compound; symmetry; functional; result; expt.
delafossite YCuO2; R-3m, No. 166; r²SCAN; "clamped-ion dielectric permittivity ε(∞) 4.63; frequency of the lowest-lying optic mode at the zone centre 127 cm⁻¹; max. Gamma-point phonon frequency (incl. LO/TO splitting) 726 cm⁻¹"; -
Sn3TeI2Br2; P-3m1; r²SCAN; clamped-ion dielectric permittivity ε(∞) 8.29; -
Cl4 Na2 Pd1; P4/mmm, No. 123; r²SCAN; clamped-ion dielectric permittivity ε(∞) 3.01; -
B3 Dy1 O6; C2, No. 5; r²SCAN; "clamped-ion dielectric permittivity ε(∞) 2.70; frequency of the lowest-lying optic mode at the zone centre 119 cm⁻¹; max. Gamma-point phonon frequency (incl. LO/TO splitting) 1565 cm⁻¹"; -
orthorhombic CaTiO3; -; HSE06; "clamped-ion dielectric permittivity ε(∞) 5.00; frequency of the lowest-lying optic mode at the zone centre -61 cm⁻¹; max. Gamma-point phonon frequency (incl. LO/TO splitting) 834 cm⁻¹"; electronic permittivity 5.7 (single crystal, infrared reflectivity fit)
Ba1 Br1 H1 S1; P63mc, No. 186; r²SCAN; clamped-ion dielectric permittivity ε(∞) 3.16; -
A-type Y2O3; P-3m1; r²SCAN; "clamped-ion dielectric permittivity ε(∞) 4.11; frequency of the lowest-lying optic mode at the zone centre 141 cm⁻¹; max. Gamma-point phonon frequency (incl. LO/TO splitting) 649 cm⁻¹"; Y2O3 (Ia-3): electronic permittivity 3.7 (square of refractive index)
Bi1 Po3 Sc1; C2/m, No. 12; r²SCAN; clamped-ion dielectric permittivity ε(∞) 19.48; -
Bi1 I3 O9; R-3, No. 148; r²SCAN; clamped-ion dielectric permittivity ε(∞) 4.34; -
alpha-LiMgN; F-43m, No. 216; r²SCAN; "clamped-ion dielectric permittivity ε(∞) 4.55; frequency of the lowest-lying optical mode 450 cm⁻¹; max. Gamma-point phonon frequency (incl. LO/TO splitting) 661 cm⁻¹; dielectric factor 1/ε∞ − 1/ε0 in the Fröhlich coupling 0.116"; -
Mo3 O10 Rb2; C2/c, No. 15; r²SCAN; "clamped-ion dielectric permittivity ε(∞) 3.05; frequency of the lowest-lying optic mode at the zone centre 37 cm⁻¹; max. Gamma-point phonon frequency (incl. LO/TO splitting) 986 cm⁻¹"; -
B1 Li3 O3; P63/m, No. 176; r²SCAN; clamped-ion dielectric permittivity ε(∞) 2.21; -